Computed values

Crystal  Space group  Case  Functional  Remark  Result  lab value
rhombohedral GeSi$_3$  R$\bar{3}$m  -  GGA-PBEsol  -  lowest zone-center optical phonon frequency (negative if imaginary) 66.15 1/cm  -
monoclinic Cu$_4$SnPbTe$_6$  Cm  -  r2SCAN meta-GGA  -  lowest zone-center optical phonon frequency (negative if imaginary) 34.08 1/cm  -
InGaTe2  P3m1  +2.4% biaxial strain in the (0001) plane  rVV10  -  lowest zone-center optical phonon frequency (negative if imaginary) 18.86 1/cm  -
ordered In$_{0.25}$Ga$_{0.25}$Al$_{0.5}$P  #111  +0.8% uniaxial strain parallel to [001]  r2SCAN meta-GGA  -  lowest zone-center optical phonon frequency (negative if imaginary) 88.84 1/cm  -
hexagonal YNiBi  P6$_3$/mmc  -  HSE06 hybrid DFT  -  lowest zone-center optical phonon frequency (negative if imaginary) -86.79 1/cm  -
orthorhombic Hf$_2$TaTiN$_2$  Amm2  -  PET-MAD-S 1.6 (machine-learned potential)  -  lowest zone-center optical phonon frequency (negative if imaginary) -27.47 1/cm  -
monoclinic CaN$_2$Cl$_2$  C2/m  biaxially strained by +2.4% in the (001) plane  r2SCAN+D3(BJ)  -  lowest zone-center optical phonon frequency (negative if imaginary) 37.09 1/cm  -
LiGaSeS  I212121  -  r2SCAN meta-GGA  -  lowest zone-center optical phonon frequency (negative if imaginary) 90.70 1/cm  -
monoclinic BAl$_2$N$_3$  Cc  (100) biaxial strain, ε$_∥$ = +2%, ε$_⊥$ = 0  GGA-PBEsol  -  lowest zone-center optical phonon frequency (negative if imaginary) 244.8 1/cm; mean clamped-ion dielectric constant 4.939; isotropically averaged refractive index n(λ → ∞) 2.222  -
scheelite-type yttrium vanadate  -  -  GGA-PBEsol  -  lowest zone-center optical phonon frequency (negative if imaginary) 148.7 1/cm; average lattice thermal conductivity at 300 K 6.486 W m⁻¹ K⁻¹; κ$_{ph}$(300 K) perpendicular to the c axis 6.872 W m⁻¹ K⁻¹; phonon thermal conductivity along the c-axis at 300 K 5.714 W m⁻¹ K⁻¹; lattice thermal conductivity (κ$_{xx}$ + κ$_{yy}$ + κ$_{zz}$)/3 at 300 K with one isotope per element 6.489 W m⁻¹ K⁻¹  YVO4 (I41/amd): thermal conductivity = 9.5 W/(m K) (single crystal, along c, undoped, approximate literature average), thermal conductivity = 8.9 W/(m K) (in the basal plane, 295 K, quasi-one-dimensional flash method)
wolframite-type NiMoO4  P2/c  -  GGA-PBEsol  not the ground state  lowest zone-center optical phonon frequency (negative if imaginary) 113.1 1/cm  -
Ba2TiMnSe6  P-3m1  +1.5% biaxial strain in the (0001) plane  GGA-PBEsol  not the ground state  lowest zone-center optical phonon frequency (negative if imaginary) -42.23 1/cm  -